Computed values

crystal & space group & expt. & theory & result \\
\hline
(H3O)BF4 & P-1 & volume = 9.84 Å³/atom (diffraction) & r2SCAN+rVV10 & mean atomic volume 9 Å3/atom \\
tetragonal SrLa8Co4 & No. 87 & - & r2SCAN meta-GGA & ε2 at 0.5 eV excluding the intraband (Drude) term 68; ε2 at 0.75 eV excluding the intraband (Drude) term 52; ε2 at 1 eV excluding the intraband (Drude) term 40; ε2 at 1.25 eV excluding the intraband (Drude) term 29; ε2 at 1.5 eV excluding the intraband (Drude) term 23; ε2 at 2 eV excluding the intraband (Drude) term 20 \\